Computed values

Crystal & Symmetry & Case & experimental value & Theory & Volume [Å³/atom] \\
\hline
hcp silver & P6₃/mmc, No. 194 & - & volume 17.81 Å³/atom (diffraction) & r²SCAN & 17.4 \\
cesium tetratellurite (Cs₂Te₄O₉) & P1, No. 1 & - & - & r²SCAN & 20.3 \\
C15 HfNi₂ & - & - & volume 13.72 Å³/atom (diffraction) & r²SCAN & 13.5 \\
NaLu3O5 & C2/m & - & - & r²SCAN & 14.2 \\
titanium dioxide (TiO₂) & P3₂21, No. 154 & biaxial ε∥ = -0.8%, (0001) plane & unstrained TiO2 (P42/mnm): volume 10.41 Å³/atom (diffraction) & PW91 & 19.9 \\
Na₂MgC₄ & P4₂/nmc, No. 137 & - & - & r²SCAN & 17.4 \\
Zr₂CP & P3̄m1, No. 164 & - & - & r²SCAN & 15.7 \\
trinickel silicide (Ni₃Si) & Pm3̄m, No. 221 & uniaxially strained by -0.8% along [111] & - & PET-MAD-S 1.6 (machine-learned potential) & 10.4 \\
NiAs-type barium oxide & - & - & - & r²SCAN & 20.5 \\
silver thioantimonite (Ag₃SbS₃) & R3, No. 146 & - & Ag3SbS3 (R3c): volume 21.91 Å³/atom (diffraction) & r²SCAN & 27.7 \\
KCd₂As₂ & I4/mmm, No. 139 & - & - & GGA-PBEsol & 24.6 \\
MgCdTe₂ & I4̄2d, No. 122 & - & - & GGA-PBEsol & 33.8 \\
Sr₈TiSn₃O₁₆ & Immm, No. 71 & - & - & r²SCAN & 14.5 \\
B2 ScCu & Pm3̄m, No. 221 & - & volume 17.26 Å³/atom (diffraction) & GGA-PBEsol & 16.6 \\
RbScO₂ & P6₃/mmc, No. 194 & - & volume 14.63 Å³/atom (diffraction) & r²SCAN & 14.6 \\
zinc cyanamide (ZnCN₂) & R3m, No. 160 & - & ZnCN2 (I-42d): volume 13.16 Å³/atom (293 K, diffraction) & r²SCAN & 12.2 \\
BAl2InSb2As2 & Amm2 & - & - & GGA-PBEsol & 24.4 \\
K₆CuBiO₂ & C2/m, No. 12 & - & - & r2SCAN+rVV10 & 28.0 \\
ZrCu2Zn & Fm-3m & - & volume 14.75 Å³/atom (diffraction) & r²SCAN & 14.6 \\
gallium (Ga) & Cmce, No. 64 & at 5 GPa & Ga (Cmce) at ambient pressure: volume 19.59 Å³/atom (diffraction) & r²SCAN & 17.9 \\
Cu₂NiSn & F4̄3m, No. 216 & - & Cu2NiSn (Fm-3m): volume 13.26 Å³/atom (diffraction) & r2SCAN+rVV10 & 13.3 \\
zeta′-Au₅Sn & - & - & volume 17.88 Å³/atom (diffraction) & r2SCAN+D3(BJ)-ATM+SOC & 18.0 \\
CaFeVO₅ & P1̄, No. 2 & - & - & r²SCAN & 12.2 \\
TlAl₂TeBr₅ & P1̄, No. 2 & - & - & HSEsol & 35.5 \\